Calculated properties

We ran r²SCAN on Y2Pt3Si (space group R-3m) and found that its E above hull is 109 meV/atom, its E_coh per atom is 6.19 eV per atom, its electronic DOS g(E_F) is 0.34 per eV per atom, its γ_band is 4.86 mJ/(mol K²), its ρ_calc is 12.17 g/cm³ and its spin-orbit-corrected formation energy per atom is -1.179 eV per atom.

We ran r²SCAN on Sr2PtH6 (space group Cmce) and found that its vibrational entropy at 50 K is 24.3 J/(mol K), its vibrational entropy at 100 K is 61.2 J/(mol K), its vibrational entropy at 200 K is 113.4 J/(mol K), its vibrational entropy at 298 K is 153.9 J/(mol K), its vibrational entropy at 600 K is 253.8 J/(mol K) and its vibrational entropy at 1000 K is 349.2 J/(mol K).

We ran PBEsol+DMFT on TaVTi2Se8 (space group P-1) and found that its Sommerfeld coefficient γ is 38.23 mJ/(mol K²).

We ran r²SCAN on La3Co2Sn3 (space group C2/m) and found that its E above hull is 160 meV/atom, its E_coh per atom is 4.41 eV per atom, its electronic DOS g(E_F) is 0.49 per eV per atom, its γ_band is 9.20 mJ/(mol K²), its ρ_calc is 7.45 g/cm³ and its spin-orbit-corrected formation energy per atom is -0.532 eV per atom.

We ran r2SCAN+rVV10 on a-B57H5N38 (density 3.420 g/cm³) (remark: a learned potential made the glass; the glass is under strong stress) and found that its phonon entropy S_ph (T = 300 K) is 0.494 k_B per atom and its zero-point vibrational energy is 166 meV/atom.

When ZrPdAl (space group Imma) is calculated with PBEsol+DMFT, the Sommerfeld coefficient γ is 7.923 mJ/(mol K²).

We ran r²SCAN on BaCa3Ir (space group P63/mmc) and found that its E above hull is 69 meV/atom, its E_coh per atom is 3.28 eV per atom, its electronic DOS g(E_F) is 0.53 per eV per atom, its γ_band is 6.20 mJ/(mol K²), its ρ_calc is 3.90 g/cm³ and its spin-orbit-corrected formation energy per atom is -0.181 eV per atom.

We ran r²SCAN on T′-La2CuO4 and found that its equilibrium volume at 300 K is 14.56 Å3/atom, its density ρ at T = 300 K is 6.61 g/cm³, its static-lattice bulk modulus is 138 GPa, its bulk modulus (0 K) is 134 GPa, its bulk modulus (300 K) is 131 GPa and its C_p(300 K) is 152.6 J/(mol K). In the lab, La2CuO4 (Cmce) shows a volume of 13.63 Å³/atom (diffraction), a density of 7.03 g/cm³ (single crystal, annealed in N2) and a bulk modulus of 114.5 GPa (polycrystal, 298 K, high-density powder samples).

When Ti2VO4 (space group C2/m) is calculated with r2SCAN+U, quasi-harmonic to first order, at constant pressure, with the electrons' part, if any, the C_P (r²SCAN+U, T = 300 K) is 134.4 J/(mol K).

We ran r²SCAN on PbZrO4 (space group I41md) and found that its constant-volume heat capacity at 50 K is 21.6 J/(mol K), its constant-volume heat capacity at 100 K is 54.0 J/(mol K), its constant-volume heat capacity at 200 K is 97.8 J/(mol K), its constant-volume heat capacity at 298 K is 120.0 J/(mol K), its constant-volume heat capacity at 600 K is 140.4 J/(mol K) and its constant-volume heat capacity at 1000 K is 146.4 J/(mol K).

We ran r²SCAN on Sr2Ag6In (space group P-3m1) and found that its E above hull is 37 meV/atom, its E_coh per atom is 2.81 eV per atom, its electronic DOS g(E_F) is 0.42 per eV per atom, its γ_band is 9.00 mJ/(mol K²) and its ρ_calc is 7.46 g/cm³.

We ran r2SCAN+U on Ac3Ni2GaO9 (space group P-3m1) and found that its E above hull is 12 meV/atom, its electronic DOS g(E_F) is 0.09 per eV per atom, its γ_band is 3.3 mJ/(mol K²), its ρ_calc is 9.31 g/cm³ and its spin-orbit-corrected formation energy per atom is -2.654 eV per atom.